r2SCAN+SOC gives holes in MgZn2O3 in Imm2 a Seebeck coefficient at 600 K (doping 1e+18 per cm³) of 756 μV/K, a Seebeck coefficient at 600 K (doping 1e+19 per cm³) of 558 μV/K, a Seebeck coefficient at 600 K (doping 1e+20 per cm³) of 364 μV/K and a Seebeck coefficient at 600 K (doping 1e+21 per cm³) of 190 μV/K.
GGA-PBEsol predicts that Eu2HFCl2 in P2_1/m (2/2 superlattice) has a density of 6.086 g/cm³, a mean distance to the nearest neighbour of 2.593 Å, a lattice constant a of 6.836 Å, a lattice constant b of 3.970 Å, a lattice constant c of 7.940 Å and a β of the conventional cell of 90.12 °.
GGA-PBEsol gives V2Co2Zn in P4/mbm a density of states within about 0.4 eV of the Fermi level of 0.794 states/eV per atom.
r²SCAN gives FeCuSb in C2/m a largest spin moment within a sphere of 2.68 μB. Experiment gives FeCuSb (P4/nmm) an ordered moment of 1.5 μB (for Fe, neutron powder diffraction).